Simulation summary

Task: estimate the r2SCAN result for trigonal SnSi₂Ge₃ in #156.
Answer: cell volume per atom 23.6 Å3/atom

Task: estimate the r2SCAN result for orthorhombic Sr₆CaSn₃N₂ in #65.
Answer: mean Sr Bader volume 21.1 Å3, mean Ca Bader volume 15.6 Å3, mean Sn Bader volume 52.4 Å3 and mean N Bader volume 21.2 Å3

Q: What does PBEsol give for cubic FeNi₃S₄ in #215?
A: The magnetic moment per atom is 0.06 Bohr magnetons per atom.

Task: estimate the r2SCAN with spin–orbit coupling result for orthorhombic BaNiC₂ in #38 (remark: The undoped crystal's own electrons and holes change the coefficient by 10 μV/K or more up to 10¹⁸ per cm³ at 300 K, up to 10²⁰ at 600 K and up to 10²⁰ at 900 K, and the second set's often at heavier doping and lower temperature too. Those values, of which some even have their sign reversed, hang on the gap, and on giving electrons and holes the same relaxation time. r2SCAN usually makes a gap too narrow. HSE06 gives these bands a gap of 0.77 eV).
Answer: undoped electrical conductivity over relaxation time at 300 K 0.0045 ×10¹⁸ per Ω m s, undoped electrical conductivity over relaxation time at 600 K 0.39 ×10¹⁸ per Ω m s and undoped electrical conductivity over relaxation time at 900 K 2.2 ×10¹⁸ per Ω m s

Q: What does r2SCAN+rVV10 give for orthorhombic Cs₂NaAlBi₂ in #72?
A: The V_zz(Cs) is -3.95 ×10²¹ V/m², the cesium electric field gradient (EFG) asymmetry parameter is 0.01, the Cs quadrupolar coupling constant C_Q (absolute value) is 0.328 MHz, the Cs NQR frequency ν_NQR (highest line) is 0.070 MHz, the V_zz(Na) is 0.91 ×10²¹ V/m² and the sodium electric field gradient (EFG) asymmetry parameter is 0.08.

Task: estimate the r2SCAN+SOC result for hexagonal Hf₂SiO in #194 (biaxial ε_∥ = +1.5%, (0001) plane) (remark: doubtful).
Answer: density of states within about 0.2 eV of the Fermi energy 0.297 states/eV per atom

Q: What does r2SCAN+U give for orthorhombic MnCr₂NbO₈ in #65?
A: The Cr quadrupolar coupling constant C_Q (absolute value) is 17.5 MHz, the Cr NQR frequency ν_NQR (highest line) is 9.63 MHz, the V_zz(Nb) is 9.78 ×10²¹ V/m², the niobium electric field gradient (EFG) asymmetry parameter is 0.07, the Nb quadrupolar coupling constant C_Q (absolute value) is 75.7 MHz and the Nb NQR frequency ν_NQR (highest line) is 12.6 MHz.

Q: What does r2SCAN give for monoclinic Sr₂ScF₇ in #14 (remark: without LO-TO splitting)?
A: The maximum zone-center phonon frequency (no LO-TO splitting) is 516 cm-1.

Task: estimate the SevenNet-l3i5 (machine-learned potential) result for tetragonal Rb₂AgF₅ in #123.
Answer: C44 3.92 GPa, Poisson's ratio from the Hill-averaged bulk and shear moduli 0.329, longitudinal sound speed in the polycrystalline material 2.633 km s⁻¹, speed of sound (shear waves, polycrystal) 1.330 km s⁻¹ and Debye temperature (elastic) 160.8 K

Task: estimate the r2SCAN result for orthorhombic PbZrO₃ in #32.
Answer: powder d_eff 1.94 pm/V, largest nonlinear optical coefficient d with fundamental and second harmonic polarised in the same direction 2.78 pm/V and Miller δ 0.022 pm/V

Q: What does r2SCAN give for tetragonal Y₅Ga₂Bi in #140?
A: The V_zz(Ga) is -4.47 ×10²¹ V/m², the gallium electric field gradient (EFG) asymmetry parameter is 0.07, the Ga quadrupolar coupling constant C_Q (absolute value) is 18.5 MHz, the Ga NQR frequency ν_NQR (highest line) is 9.25 MHz, the V_zz(Bi) is -11.4 ×10²¹ V/m² and the bismuth electric field gradient (EFG) asymmetry parameter is 0.00.

Q: What does r2SCAN give for Mg2GeO4 in Pnma?
A: The cell volume per atom is 10.9 Å3/atom.
When Mg2GeO4 (Fd-3m) is measured, the volume is 10.01 Å³/atom (diffraction).